Task: estimate the r2SCAN result for Na3H2At (#139).
Answer: wavenumber of the lowest-lying optical phonon at the Brillouin zone centre (negative if imaginary) 57.19 cm⁻¹, average high-frequency dielectric constant 3.415, static refractive index n(0) averaged over directions 1.848 and Δn (n_e − n_o) 0.009

Task: estimate the MACE-MPA-0+D3(BJ) (machine-learned potential) result for Sn3GeS2Se6 (#156) (ε_biax = +0.8% in the (0001) plane).
Answer: wavenumber of the lowest-lying optical phonon at the Brillouin zone centre (negative if imaginary) 15.00 cm⁻¹

Q: What does PBEsol give for Li6YLuP4 (#12) (cell parameters taken from Li6YLuAs4)?
A: The wavenumber of the lowest-lying optical phonon at the Brillouin zone centre (negative if imaginary) is 78.93 cm⁻¹.

Task: estimate the PBEsol result for HfZrO (#156).
Answer: wavenumber of the lowest-lying optical phonon at the Brillouin zone centre (negative if imaginary) 101.0 cm⁻¹

Q: What does PBEsol give for Ti5VAu2 (#115)?
A: The wavenumber of the lowest-lying optical phonon at the Brillouin zone centre (negative if imaginary) is 105.8 cm⁻¹, the e-ph resistivity at 300 K (I ∥ ab) is 27.71 μΩ·cm, the ρ_c (phonon-limited, 300 K) is 42.17 μΩ·cm, the λ is 0.284 and the electronic MFP λ_e (T = 300 K) is 4.980 nm.

Task: estimate the r2SCAN result for wolframite-type GaTaO4 (P2/c) (-2.4% biaxial strain in the (001) plane).
Answer: wavenumber of the lowest-lying optical phonon at the Brillouin zone centre (negative if imaginary) 117.5 cm⁻¹

Q: What does PET-OMat-S (machine-learned potential) give for BaCaZnMg (F-43m)?
A: The wavenumber of the lowest-lying optical phonon at the Brillouin zone centre (negative if imaginary) is 61.13 cm⁻¹.

Task: estimate the HSE06 result for Pt5In (#189) (ε_biax = +0.8% in the (0001) plane).
Answer: wavenumber of the lowest-lying optical phonon at the Brillouin zone centre (negative if imaginary) 52.62 cm⁻¹

Q: What does HSE06 give for BaTaBiO6 (#149)?
A: The wavenumber of the lowest-lying optical phonon at the Brillouin zone centre (negative if imaginary) is 67.52 cm⁻¹.

Q: What does MACE-MPA-0 (machine-learned potential) give for ZrCoNiZn (F-43m)?
A: The wavenumber of the lowest-lying optical phonon at the Brillouin zone centre (negative if imaginary) is 164.9 cm⁻¹.

Task: estimate the r2SCAN result for ordered Ga0.5Al0.5N (#129) (+4.5% [110]/[001] shear strain).
Answer: wavenumber of the lowest-lying optical phonon at the Brillouin zone centre (negative if imaginary) 173.0 cm⁻¹, mean κ_lat (T = 300 K) 18.52 W/mK, κ_ph(300 K) perpendicular to the c axis 21.00 W/mK, lattice thermal conductivity κ_L along c at 300 K 13.57 W/mK and average κ_L at 300 K (isotopically pure) 18.62 W/mK

Q: What does r2SCAN give for Ta3Nb4Co6 (#166)?
A: The wavenumber of the lowest-lying optical phonon at the Brillouin zone centre (negative if imaginary) is 83.35 cm⁻¹.

Q: What does r2SCAN give for V5Ni (P2/m) (+1.5% biaxial strain in the (001) plane, other dimensions held)?
A: The wavenumber of the lowest-lying optical phonon at the Brillouin zone centre (negative if imaginary) is 137.4 cm⁻¹.

Q: What does r2SCAN give for PdNiO2 (R-3m)?
A: The wavenumber of the lowest-lying optical phonon at the Brillouin zone centre (negative if imaginary) is 146.6 cm⁻¹.

Task: estimate the HSE12 result for NbGa (Cmcm).
Answer: wavenumber of the lowest-lying optical phonon at the Brillouin zone centre (negative if imaginary) 89.15 cm⁻¹

Q: What does PBEsol give for CaNiC (#131) (cell parameters taken from CaNiN)?
A: The wavenumber of the lowest-lying optical phonon at the Brillouin zone centre (negative if imaginary) is 109.2 cm⁻¹.

Task: estimate the MACE-MPA-0 (machine-learned potential) result for BSiSbN4 (#146).
Answer: wavenumber of the lowest-lying optical phonon at the Brillouin zone centre (negative if imaginary) 65.17 cm⁻¹

Q: What does LDA give for MgLu2SnO6 (#148)?
A: The wavenumber of the lowest-lying optical phonon at the Brillouin zone centre (negative if imaginary) is 125.0 cm⁻¹, the average high-frequency dielectric constant is 4.089, the static refractive index n(0) averaged over directions is 2.022 and the Δn (n_e − n_o) is -0.010.

Q: What does rVV10 give for Sn3SeS5 (#146) (uniaxial [11-20] strain of -0.75%)?
A: The wavenumber of the lowest-lying optical phonon at the Brillouin zone centre (negative if imaginary) is 64.21 cm⁻¹.

Task: estimate the r2SCAN result for β-SrCN2.
Answer: wavenumber of the lowest-lying optical phonon at the Brillouin zone centre (negative if imaginary) 207.0 cm⁻¹

Task: estimate the PET-MAD-S 1.6 (machine-learned potential) result for Fe6AlGaSi4 (I4/mmm) (-1.5% uniaxial strain along [001]).
Answer: wavenumber of the lowest-lying optical phonon at the Brillouin zone centre (negative if imaginary) 163.6 cm⁻¹

Q: What does PET-OMat-S (machine-learned potential) give for Ni7PdSi4 (#121)?
A: The wavenumber of the lowest-lying optical phonon at the Brillouin zone centre (negative if imaginary) is 136.3 cm⁻¹.

Q: What does r2SCAN give for ZnGa2O4 spinel?
A: The wavenumber of the lowest-lying optical phonon at the Brillouin zone centre (negative if imaginary) is 133.6 cm⁻¹, the average high-frequency dielectric constant is 3.845, the static refractive index n(0) averaged over directions is 1.961 and the Δn (n_e − n_o) is 0.000.
Measurements on it find an electronic permittivity of 3.78 (single crystal, infrared ellipsometry) and a refractive index of 2.074 (spinel, single crystal, at 300 nm, ellipsometry).

Task: estimate the r2SCAN result for Cu2Te2S (C2/m) (-3% biaxial strain in the (001) plane).
Answer: wavenumber of the lowest-lying optical phonon at the Brillouin zone centre (negative if imaginary) 42.42 cm⁻¹